Simulation summary

Crystal & Space group & System & Functional & Result & experimental value \\
\hline
Gd6C2O5 & R-3m & - & r2SCAN meta-GGA & atomic volume 15.4 Å³ per atom & - \\
Nb3Se2S4 & P1 & sheet, 2 layers & PBE+D3(BJ) & cleavage energy 0.58 J m-2 & - \\
orthorhombic KCuSc$_2$S$_4$ & No. 63 & - & r2SCAN meta-GGA & mass of sulfur liberated in step 1 relative to initial sample mass 5.0 % & - \\
Ca6La6O3(BO3)8 & Cm & - & r2SCAN meta-GGA & net spin moment 0.00 μB per atom & - \\
tetragonal Rb$_2$VRh$_3$As$_4$ & No. 132 & - & r2SCAN+rVV10 & atomic volume 22.6 Å³ per atom & - \\
Li5CuSi2 & P-4m2 & - & a learned potential, on a structure that the potential relaxed and DFT didn't & MLIP-relaxed volume (no DFT relaxation) 13.27 Å³ per atom; formation energy from a machine-learning potential on its own relaxed structure without DFT relaxation -0.225 eV per atom; ML-potential decomposition energy (negative if stable, structure relaxed by the potential and not by DFT) 37 meV atom⁻¹ & - \\
NaBaNiH3 & P63/mmc & - & r2SCAN meta-GGA & formation energy from the elements -0.37 eV per atom & - \\
cubic Sc$_2$MnPt & No. 225 & - & r2SCAN meta-GGA & calculated band gap 0.00 eV & - \\
NaH & Fm-3m & at 12 GPa & DFT (PBE) & Poisson's ratio from the Hill-averaged bulk and shear moduli 0.274; aggregate compressional wave velocity V$_P$ 7.561 km s⁻¹; transverse acoustic velocity v$_T$ in polycrystalline form 4.221 km s⁻¹; θ$_D$ from the mean sound velocity 638.7 K & - \\
CrAs & Pnma & - & DFT (PBE) & largest local moment 2.14 μ_B; net magnetization 0.00 T; absolute value of the spin polarization at E$_F$ 0.0 %; lowest energy among non-FM spin configurations, referenced to FM -50 meV per magnetic atom & ordered moment = 1.7 μB (MnP type, for Cr, double helical order); CrAs (zincblende, F-43m): saturation magnetisation = 0.704 T \\
CoBeAl & I4mm & - & r2SCAN meta-GGA & formation energy from the elements -0.32 eV per atom & - \\
triclinic Tl$_5$GaS$_4$ & No. 2 & - & optB86b-vdW & ρ 7.33 g/cm3; energy relative to competing phases 21 meV atom⁻¹ & - \\
CaC2-type SrC$_2$ & - & +2% uniaxial strain along [110] & TPSS & calculated lowest direct bandgap 2.613 eV & - \\
tetragonal ScSn & No. 141 & - & phonons alone in PBEsol, at 300 K & electron mean free path λ (300 K) 13.7 nm & - \\
BiI3 & P-31m & - & HSE06 hybrid DFT & calculated minimum direct band gap 2.88 eV & BiI3 (R-3): smallest direct gap = 1.96 eV (single crystal, spectroscopic ellipsometry) \\
Co2Ni2Zn & I4/mmm & double counting: fixed, kelvin: 600 & PBEsol+DMFT at 600 K with a fixed double counting, paramagnetic & PM-state E$_{gap}$ (DMFT) 0.0 eV; effective mass enhancement from dynamical mean-field theory 2.5; Sommerfeld coefficient γ per formula unit from DMFT 77.7 mJ/(mol K²); largest screened local moment along one axis from paramagnetic DMFT 1.0 μ_B; largest equal-time local moment ⟨m_z²⟩^(1/2) from dynamical mean-field theory (DMFT) 1.68 μ_B & - \\
orthorhombic SbNS$_2$Cl$_6$ & No. 71 & - & rev-vdW-DF2 & ρ 2.69 g/cm3; energy relative to competing phases 88 meV atom⁻¹ & - \\
orthorhombic ZnSiN2 & Pna21 & - & DFT (PBE) & modulus of rigidity (G) 117 GPa; Young's modulus (Y) 291 GPa & - \\
Y4NiCu3Si4 & P63/mmc & - & r2SCAN meta-GGA & width of the hyperbolic energy window 0.00 eV; chroma C* 20; CIE 1976 lightness (L*) 74; a* 4; CIELAB b* 20; lowest principal plasma energy 1.56 eV & - \\
CeHfO4 & P21 & - & HSE06 hybrid DFT & calculated minimum direct band gap 3.54 eV & - \\
hexagonal NaBeP & No. 194 & - & r2SCAN meta-GGA & ρ 2.04 g/cm3; energy relative to competing phases -111 meV atom⁻¹; E$_{coh}$ 3.34 eV per atom & - \\
trigonal RaNiMn$_2$O$_6$ & No. 162 & - & r2SCAN meta-GGA & ρ 5.96 g/cm3; energy relative to competing phases 15 meV atom⁻¹; E$_{coh}$ 5.10 eV per atom & - \\
TaPt2 & Immm & - & DFT (PBEsol) & ω$_{log}$ 13.7 meV; clean-limit London penetration depth 38 nm; clean-limit coherence length 2598 nm; twice the first moment of the Eliashberg function α²F(ω) 91 meV² & - \\
zincblende MgTe & - & - & HSE06 hybrid DFT & calculated band gap 3.33 eV & band gap = 3.6 eV \\
cubic Cs$_2$LiInF$_6$ & No. 225 & - & HSE06, on the structure from r2SCAN, of the electrons alone & refractive index n (HSE06) 1.519; HSE06 birefringence 0.000 & - \\
hexagonal Rb$_2$O$_2$ & No. 189 & - & r2SCAN+rVV10 & net spin moment 0.00 μB per atom & - \\
zincblende ZnSe & - & at 0.5 GPa & DFT (PBEsol) & lattice thermal conductivity (κ$_{xx}$ + κ$_{yy}$ + κ$_{zz}$)/3 at room temperature 20.96 W m-1 K-1; isotropic average of the lattice thermal conductivity tensor at room temperature in the absence of isotopic disorder 22.09 W m-1 K-1 & ZnSe (sphalerite, F-43m) at ambient pressure: thermal conductivity = 19 W/(m K) \\
trigonal La$_2$S & No. 164 & - & DFT (PBE) & atomic volume 32.5 Å³ per atom & - \\
trigonal LiPaCu$_2$P$_2$ & No. 164 & - & r2SCAN meta-GGA & bulk modulus B$_0$ 81 GPa & - \\
trigonal Ti$_5$As$_6$ & No. 163 & - & r2SCAN meta-GGA & atomic volume 18.8 Å³ per atom & - \\
SnSe$_2$ & - & nanosheet, two layers, parallel, Se over Sn & PBE+D3(BJ) & ionization potential 5.93 eV & - \\
hexagonal V & No. 191 & no spin & DFT (PBE) & ρ 6.12 g/cm3; E$_{coh}$ 5.27 eV per atom; DOS at E$_F$ 1.20 per eV per atom & V (Im-3m): cohesive energy = 5.34 eV per atom (with the zero-point energy taken out); V (bcc, Im-3m): density = 6.09 g/cm³ (293 K) \\